compound	space group	case	method	remark	result	measured
ZnSe(110) with a ferroelectric orthorhombic HfO₂(110) overlayer	-	-	r2SCAN+rVV10 with HSE06 band edges	-	valence band offset (HfO₂ relative to ZnSe) -2.43 eV; conduction band offset (HfO₂ relative to ZnSe) 1.27 eV	-
Ba₅Si₂N₆	P2₁2₁2₁, No. 19	-	r²SCAN	-	elastic stiffness C11 115 GPa; elastic stiffness C12 45.8 GPa; elastic stiffness C13 54.4 GPa; elastic stiffness C22 87.7 GPa; elastic stiffness C23 49.3 GPa; elastic stiffness C33 122 GPa	-
a-Al₅₀N₅₀	-	Na interstitial (Naᵢ)	HSE	this method failed its lab check in oxides; a learned potential made the glass; the carrier often lies away from the defect	CTL standard deviation across sites, (+1/0), relative to E_VBM 0.23 eV	-
C6H4BrNO	P21	at 1 GPa	HSE06+D3(BJ)	-	computed band gap E_g 2.15 eV	-
amorphous 26.6Al₂O₃–41.8SiO₂–31.6SrO (mol%)	-	-	r2SCAN+rVV10	a learned potential made the glass	mass density ρ_m 3.159 g/cm³; elastic modulus 77.387 GPa; average cation coordination number 4.753; average nearest-neighbor bond length 2.033 Å; ΔE_form -3.198 eV atom⁻¹	-
MnCuZn4	P4/mmm	-	r²SCAN	-	reflectance at 450 nm 54 %; reflectance at 550 nm 59 %; reflectance at 633 nm 61 %; reflectance at 650 nm 61 %	-
CaAg₄F₆	P1, No. 1	holes	HSE06 with spin–orbit coupling	The holes are so heavy that they may hop rather than move in bands, which the calculation assumes	thermoelectric power at 900 K and a carrier density of 1e+18 cm⁻³ 843 μV/K; thermoelectric power at 900 K and a carrier density of 1e+19 cm⁻³ 645 μV/K; thermoelectric power at 900 K and a carrier density of 1e+20 cm⁻³ 446 μV/K; thermoelectric power at 900 K and a carrier density of 1e+21 cm⁻³ 247 μV/K	-
Cu₂AgZn	Pm, No. 6	-	r²SCAN	-	formation energy 0.02 eV atom⁻¹	-
Sc₃IrO₆	R3̄, No. 148	-	r²SCAN	-	compression modulus 197 GPa	-
PdSiTe₂	I4̄2d, No. 122	-	HSE06+D3	-	net magnetization 0.00 μB/atom	-
Sc₆CuC₄	Cmcm, No. 63	-	r²SCAN	-	volume-specific absorption cross-section σ_abs/V of a small sphere in H₂O (400–700 nm) 18 μm²/μm³; volume-specific absorption cross-section σ_abs/V of a small sphere in H₂O (700–1350 nm) 5.6 μm²/μm³	-
Mn₅Fe	Cmmm, No. 65	-	GGA-PBEsol	doubtful: two programs disagree under PBEsol	volume 10.6 Å3/atom	-
C₁₆H₁₆N₆O₈	C2, No. 5	-	r2SCAN+rVV10	-	volume 9.4 Å3/atom	volume 10.09 Å³/atom (295 K, diffraction)
CdCr₂VO₆	R3, No. 146	uniaxial strain ε = +1% along [112̄0]	HSE	-	net magnetization 0.70 μB/atom	-
YCu₃Al₂	P6/mmm, No. 191	-	BEEF-vdW	-	volume 16.3 Å3/atom	-
ScGeSe	P4/nmm	-	r²SCAN	-	wavelength of the dip in R(λ) 520 nm; R at the reflectance dip 38 %	-
Ca3Y3Sn4	Amm2	-	r²SCAN	-	N(E_F) including spin-orbit coupling 0.51 per eV per atom	-
Gd3Ru4Si12	Cmce	-	r²SCAN	-	relative change in magnetic moment per unit volumetric strain, (dM/M)/(dV/V) 0.01; bulk modulus under hydrostatic loading 153 GPa	-
MgZr₃N	Pmmm, No. 47	-2.4% (100) biaxial strain	HSE	-	minimum optical phonon frequency ω_min at the Γ point (imaginary modes negative) 156.4 cm-1	-
LaAgP₂Se₆ in bilayer form	-	-	r2SCAN+rVV10	-	perpendicular interlayer spring constant per unit area (k_⊥) 43.3 GPa/nm; shear stiffness 19.2 GPa/nm; interlayer gap measured between outermost atom centers 3.10 Å	-
TiIrRhGa	F-43m	-	GGA-PBEsol	-	formation energy -0.79 eV atom⁻¹	-
beta-potassium hexafluoroaluminate	-	-	r²SCAN	-	formation energy -3.45 eV atom⁻¹	K3AlF6 (I41/a): formation enthalpy -3358.1 kJ/mol, or -3.4804 eV/atom
SrLaCuTe₂S	Cmcm, No. 63	holes	r2SCAN with spin–orbit coupling	The undoped crystal's own electrons and holes change the coefficient by 10 μV/K or more up to 10¹⁸ per cm³ at 900 K, and the second set's often at heavier doping and lower temperature too. Those values hang on the gap, and on giving electrons and holes the same relaxation time. r2SCAN usually makes a gap too narrow. HSE06 gives these bands a gap of 1.07 eV	thermoelectric power at 600 K and a carrier density of 1e+18 cm⁻³ 594 μV/K; thermoelectric power at 600 K and a carrier density of 1e+19 cm⁻³ 399 μV/K; thermoelectric power at 600 K and a carrier density of 1e+20 cm⁻³ 218 μV/K; thermoelectric power at 600 K and a carrier density of 1e+21 cm⁻³ 87 μV/K	-
Ba2Si5N8	Pmn21	-	an estimate of Ce³⁺'s light (r2SCAN+U ΔSCF and a learned potential's force constants, scaled to measurement)	-	estimated Ce³⁺ 5d→4f emission energy 2.62 eV	-
K₄MgPu₃O₁₂	Im3̄m, No. 229	-	r2SCAN+U	-	Pu–O nearest-neighbor distance 1.96 Å; Mg–O nearest-neighbor distance 2.24 Å; K–O nearest-neighbor distance 2.96 Å	-
SmAg₂Ge₂	I4/mmm, No. 139	-	r²SCAN	metallic, and in good metals electrons carry most of the heat	Wiedemann–Franz electronic thermal conductivity at room temperature 45 W m⁻¹ K⁻¹; bulk modulus divided by modulus of rigidity 1.99; longitudinal wave speed c_L 4.26 km/s; transverse wave speed c_T 2.34 km/s; v_m 2.60 km/s; Debye temperature 286 K; κ_L,min 0.68 W m⁻¹ K⁻¹	-
MnAlF₅	C2/c, No. 15	absolute temperature 300 K	r2SCAN+U	-	lattice thermal conductivity (k_L) 2.8 W m⁻¹ K⁻¹; isotope-pure lattice thermal conductivity (LTC) 2.8 W m⁻¹ K⁻¹; lattice thermal conductivity of a polycrystal with 100 nm grains 2.6 W m⁻¹ K⁻¹; lattice contribution to the thermal diffusivity 1.0 mm²/s; constant-volume heat capacity 2.77 MJ/(m³ K); specific-heat-weighted anharmonic phonon linewidth in percent of frequency 6.2	-
Nd₅Sb₃	P6₃/mcm, No. 193	-	r2SCAN+rVV10	-	ε_2 at 0.5 eV excluding the intraband (Drude) term 29; ε_2 at 0.75 eV excluding the intraband (Drude) term 13; ε_2 at 1 eV excluding the intraband (Drude) term 12; ε_2 at 1.25 eV excluding the intraband (Drude) term 15; ε_2 at 1.5 eV excluding the intraband (Drude) term 16; ε_2 at 2 eV excluding the intraband (Drude) term 11	-
MgPb₂SSe₂	Cmc2₁, No. 36	-	LDA	-	computed minimum direct band gap 1.092 eV	-
kesterite Ag2ZnGeS4	I-4	-	HSE	-	computed band gap E_g 2.16 eV	Ag2ZnGeS4 (tetragonal, I-42m): band gap 2.5 eV
Mg₁₄NiAlO₁₆	P4/mmm, No. 123	-	r2SCAN+U	-	volume 9.3 Å3/atom	-
La₂Rh₄PdSn₃	P4̄m2, No. 115	-	r²SCAN	-	Rh–Sn nearest-neighbor distance 2.59 Å; Rh–Pd nearest-neighbor distance 2.85 Å; La–Rh nearest-neighbor distance 3.02 Å	-